Calculated properties

K2Zr(NH2)6 (space group R-3c) / r²SCAN / single-crystal elastic constant C11 42.7 GPa / single-crystal elastic constant C12 22.2 GPa / single-crystal elastic constant C13 11.8 GPa / single-crystal elastic constant C33 42.8 GPa / single-crystal elastic constant C44 9.6 GPa / single-crystal elastic constant C14 -0.1 GPa
CaCuGeO4·H2O (space group P21/c) / r²SCAN / mass-specific isochoric heat capacity at 298 K 0.625 J/g·K
SrY5V6O24 (space group I-4m2) / r2SCAN+U (remark: the magnetic order is undecided) / net spin moment 0.0 Bohr magnetons per atom
Ca6HfO8 (space group Fm-3m), Ca vacancy (VCa) / HSE06 / (1-/2-) level relative to the valence band maximum 1.13 eV / (1-/2-) level's depth below the conduction band minimum 4.71 eV
LaPrSc2Pt4Zn2 (space group C222) / PET-OMat-S (machine-learned potential) / incompressibility 99 GPa
SiO2 (space group C2/c) / HSE06 / computed minimum direct energy gap 7.49 eV / computed Eg^SOC 7.43 eV; vs measured: SiO2 (P42/mnm): optical gap 8.75 eV (single crystal, 290 K, optical absorption threshold); SiO2 (phase not stated): band gap 8.8 eV
C16H17NO2 (space group P-1) / r2SCAN+rVV10 shifted to the HSE06 gap / RI (long-wavelength limit) 1.79 / high-frequency dielectric constant ε∞ 3.19 / refractive index at 589 nm 1.84 / long-wavelength Δn 0.378 / 589 nm birefringence 0.450 / νd 18
ZnPd3O6 (space group Cmmm) / r²SCAN / energy spacing of the two uppermost valence bands 0.95 eV